Calculated properties

Y<sub>2</sub>Ag<sub>3</sub>GeTe<sub>6</sub> (space group #12); r2SCAN+rVV10; calculated E<sub>g</sub>^SOC 0.00 eV
Ba<sub>2</sub>PtSn<sub>3</sub> (space group #69); DFT (r2SCAN); calculated E<sub>g</sub>^SOC 0.00 eV
Hf<sub>4</sub>W<sub>2</sub>Al<sub>3</sub>C<sub>3</sub> (space group #15); DFT (r2SCAN); calculated E<sub>g</sub>^SOC 0.00 eV
Sc<sub>8</sub>IrSn<sub>2</sub> (space group #12); DFT (r2SCAN); calculated E<sub>g</sub>^SOC 0.00 eV
Co2PtTe6 (space group P-31m); hybrid DFT (HSE06); calculated E<sub>g</sub>^SOC 0.00 eV
La<sub>2</sub>Pt<sub>2</sub>Bi (space group #127); r2SCAN+rVV10; calculated E<sub>g</sub>^SOC 0.00 eV
La3RhSn5 (space group P-62m); DFT (r2SCAN); calculated E<sub>g</sub>^SOC 0.00 eV
SnTe (space group #225); hybrid DFT (HSE06); calculated energy gap including spin-orbit interaction 0.25 eV [observed: band gap 0.2 eV]
PtTe<sub>2</sub>I (space group #12); r2SCAN+rVV10; calculated E<sub>g</sub>^SOC 0.00 eV
NiAu<sub>3</sub>Sn<sub>6</sub> (space group #14); DFT (r2SCAN); calculated E<sub>g</sub>^SOC 0.00 eV
painite (CaAl<sub>9</sub>ZrO<sub>15</sub>(BO<sub>3</sub>)); hybrid DFT (HSE06); calculated E<sub>g</sub>^SOC 6.68 eV
Dy<sub>5</sub>NiPb<sub>3</sub> (space group #193); DFT (r2SCAN) (remark: 4f levels left out); calculated E<sub>g</sub>^SOC 0.00 eV